First-principles data

We ran B3LYP on Cd3HgSe4 (P-43m) and found that its calculated band gap is 1.27 eV. We ran HSE06 on USc3Na3Te8 (R-3m) and found that its calculated band gap is 1.46 eV. We ran HSE06 on PuO4C (P6_3/mmc) and found that its calculated band gap is 3.26 eV. When HfAs (010) (Cmcm) (film 9.7 angstroms in thickness) is calculated with HSE06, the calculated band gap is 0.00 eV. We ran HSE06 on Y5SbSe4 (Immm) and found that its calculated band gap is 0.00 eV. When ScY5Sb6 (C2/m) (+1.5% biaxial (001) strain at constant perpendicular cell length) is calculated with r²SCAN, the calculated band gap is 0.00 eV. When TiNbN (P31m) (lattice parameters set to NbVN values) is calculated with r²SCAN, the calculated band gap is 0.00 eV. We ran r2SCAN+U on CuLuO3 (R3c) and found that its calculated band gap is 1.05 eV. When GaSBr (Pmn2_1) is calculated with optB88-vdW, the calculated band gap is 1.71 eV. When Cd4SSe2Te (I-42m) is calculated with SCAN+rVV10, the calculated band gap is 0.97 eV. When TiAsO4 (Cm) is calculated with r2SCAN+U, the calculated band gap is 3.18 eV. We ran BEEF-vdW on α-InCl and found that its calculated band gap is 2.43 eV. When rhombohedral Al4C3 is calculated with GW (G0W0@r2SCAN), the calculated band gap is 2.40 eV. As measured, it has a band gap of 3.0 eV (approximate value). When KCoSe2O8 (C2/m) is calculated with HSE06, the calculated band gap is 2.91 eV. We ran HSE06 on AuNaC2 (P4/mmm) (+2% biaxial (001) strain at constant perpendicular cell length) and found that its calculated band gap is 2.25 eV. We ran HSE06 on CdB2O6H4 (C2/c) and found that its calculated band gap is 6.02 eV. When Na8As2Po (Immm) is calculated with r2SCAN+rVV10, the calculated band gap is 0.60 eV. When double perovskite PtNiLa2O6 is calculated with HSE06, the calculated band gap is 3.48 eV. We ran HSE06 on ordered RbBr0.75I0.25 (Cmmm) and found that its calculated band gap is 4.91 eV. We ran HSE06 on RuS3Cl8 (P-1) and found that its calculated band gap is 3.13 eV. We ran PBEsol+DMFT on RuTa2 (C2/m) ([100] axis strained uniaxially by -2.4%) and found that its calculated band gap is 0.00 eV. We ran HSE06 on AgGdBaTe2Se (Cmcm) and found that its calculated band gap is 1.49 eV. When FeIrHfB2 (I-4m2) is calculated with PBEsol, the calculated band gap is 0.00 eV. We ran HSE06 on LiEuPSe4 (Ama2) and found that its calculated band gap is 1.37 eV. Experiment gives it an optical gap of 2.0 eV (at an unstated temperature).